{"formula": "Ra2CrN3", "sg": "P-1", "xc": "DFT-HSE06", "calculated band gap [eV]": 1.75}
{"formula": "Sc(OH)I₂·5H₂O", "sg": "P1̄", "xc": "r²SCAN+rVV10", "electron density of states mass [m_e]": 4.5, "effective density of conduction states at 300 K [per cm³]": 2.4e+20, "distance to the next conduction band [eV]": 0.10, "hole mass [m_e]": 14, "hole density of states mass [m_e]": 13, "effective density of valence states at 300 K [per cm³]": 1.1e+21}
{"formula": "Sc₂CoSi₂(201̄) surface", "sg": "C2/m", "case": "Sc-terminated, with ScSi beneath", "xc": "DFT-r2SCAN", "tensile surface stress averaged over directions [N/m]": 0.6}
{"formula": "IrPd5Al6", "sg": "Immm", "xc": "DFT-r2SCAN", "interband ε2 (0.5 eV)": 123, "interband ε2 (0.75 eV)": 46, "interband ε2 (1 eV)": 21, "interband ε2 (1.25 eV)": 9.7, "interband ε2 (1.5 eV)": 5.1, "interband ε2 (2 eV)": 3.5}
{"formula": "β-gallia", "case": "biaxially strained by +2.4% in the (100) plane, cell otherwise fixed", "xc": "DFT-PBEsol", "lowest optical phonon at the zone centre (negative if imaginary) [cm⁻¹]": 102.9, "mean electronic relative permittivity": 4.323, "long-wavelength refractive index (mean over directions)": 2.079, "lab value": "unstrained Ga2O3 (C2/m): refractive index = 1.84 (single crystal, at 980 nm, lower of two values); unstrained Ga2O3 (β, C2/m): electronic permittivity = 3.57"}
{"formula": "Ni₆Pt₅", "sg": "P1", "case": "spin polarisation off", "xc": "DFT-r2SCAN", "volume [Å³ per atom]": 12.8}
{"formula": "orthorhombic Y-123", "xc": "BEEF-vdW", "formation energy [eV per atom]": -1.85, "lab value": "formation enthalpy = -2660 kJ/mol (solution calorimetry)"}
{"formula": "orthorhombic lithium titanyl phosphate", "case": "electrons in the conduction band", "xc": "r²SCAN with spin–orbit coupling", "remark": "The electrons are so heavy that they may hop rather than move in bands, which the calculation assumes", "highest power factor over relaxation time (300 K) [×10¹⁰ W/(m K² s)]": 8.1, "highest power factor over relaxation time (600 K) [×10¹⁰ W/(m K² s)]": 9.7, "highest power factor over relaxation time (900 K) [×10¹⁰ W/(m K² s)]": 10}
{"formula": "Sr₃P₁₄", "sg": "P2₁/c", "case": "C dopant on a P site, at (0.25, 0.0, 0.68), Wyckoff 4e, for the growth condition that minimizes the defect's E_f", "xc": "r²SCAN with HSE06 band edges", "formation energy with Fermi level at valence band top (charge +1) [eV]": 1.88, "formation energy with Fermi level at valence band top (charge 0) [eV]": 2.55, "formation energy with Fermi level at valence band top (charge -1) [eV]": 3.37}
{"formula": "BaSi(BO₃)₂", "sg": "R3̄", "xc": "DFT-r2SCAN", "field gradient Vzz (B) [×10²¹ V/m²]": 2.83, "field gradient's asymmetry (B)": 0.00, "quadrupole coupling size (B) [MHz]": 2.78, "highest NQR line (B) [MHz]": 1.39, "field gradient Vzz (O) [×10²¹ V/m²]": 8.67, "field gradient's asymmetry (O)": 0.92}
{"formula": "Sr₂CaPd₂Pt₇", "sg": "R3̄m", "xc": "DFT-r2SCAN", "elastic constant (C11) [GPa]": 234, "elastic constant (C12) [GPa]": 107, "elastic constant (C13) [GPa]": 96.3, "elastic constant (C33) [GPa]": 248, "elastic constant (C44) [GPa]": 50.4, "elastic constant (C14) [GPa]": 7.3}
{"formula": "Ba₃Zn₄Si₂", "sg": "C2/m", "xc": "DFT-r2SCAN", "remark": "metallic, and in good metals electrons carry most of the heat", "bulk over shear modulus": 1.68, "longitudinal sound speed [km/s]": 3.88, "transverse sound speed [km/s]": 2.24, "mean sound speed [km/s]": 2.49, "Debye temperature [K]": 246, "minimum lattice thermal conductivity [W/(m K)]": 0.51}
{"formula": "ordered Ge₀.₉Sn₀.₁", "sg": "I4̄", "case": "-0.8% biaxial strain parallel to (001)", "xc": "DFT-HSE06", "calculated band gap [eV]": 0.62, "lab value": "Ge0.9Sn0.1 (alloy, Fd-3m): smallest direct gap = 0.53 eV (film, 59 nm, 82 K, photovoltage spectroscopy)"}
{"formula": "AgPbP", "sg": "R3m", "xc": "DFT-r2SCAN", "formation energy [eV per atom]": 0.22}
{"formula": "scandium monotelluride", "sg": "P6₃/mmc", "case": "P = 4.5 GPa", "xc": "DFT-HSE06", "density of states within about 0.2 eV of the Fermi level [states/eV per atom]": 0.395}
{"formula": "In₆MoO₁₂", "sg": "R3̄", "xc": "r²SCAN with spin–orbit coupling", "valence spin splitting [meV]": 0.00, "valence spin splitting coefficient α [eV Å]": 0.00, "conduction spin splitting [meV]": 0.00, "conduction spin splitting coefficient α [eV Å]": 0.00}
{"formula": "K5CuSb2", "sg": "R-3m", "xc": "r²SCAN+rVV10", "hole mass (in the ab plane) [m_e]": 3.7, "hole mass (along c) [m_e]": 2.3}
{"formula": "carbon", "sg": "Fd3̄m", "case": "As–O complex (As_{C}–O_{C})", "xc": "DFT-HSE06", "net spin moment (charge +2) [μB]": 1, "net spin moment (charge +1) [μB]": 0}
{"formula": "Ca₂Pd₆P", "sg": "C2/m", "xc": "DFT-r2SCAN", "bulk modulus [GPa]": 117}
{"formula": "K₂NaGeOF₅", "sg": "I4mm", "xc": "DFT-HSE06", "volume [Å³ per atom]": 14.3}
{"formula": "KCaZnF₆", "sg": "Imma", "xc": "DFT-r2SCAN", "energy above hull [meV/atom]": 43, "cohesive energy [eV/atom]": 4.03, "density [g/cm³]": 3.27}
{"formula": "NbPdTe₂", "sg": "P2₁/c", "xc": "r²SCAN+rVV10", "field gradient Vzz (Pd) [×10²¹ V/m²]": 5.10, "field gradient's asymmetry (Pd)": 0.42, "quadrupole coupling size (Pd) [MHz]": 81.4, "highest NQR line (Pd) [MHz]": 23.6, "field gradient Vzz (Nb) [×10²¹ V/m²]": 4.69, "field gradient's asymmetry (Nb)": 0.61}
{"formula": "Ge2As2Se5", "sg": "P-3m1", "case": "electrons", "xc": "HSE06 with spin–orbit coupling", "highest power factor over relaxation time (with a coefficient of at least 100 microvolt per K, 300 K) [×10¹⁰ W/(m K² s)]": 11}
{"formula": "CuScTe2", "sg": "P2/m", "xc": "r²SCAN+rVV10", "formation energy [eV per atom]": -0.90}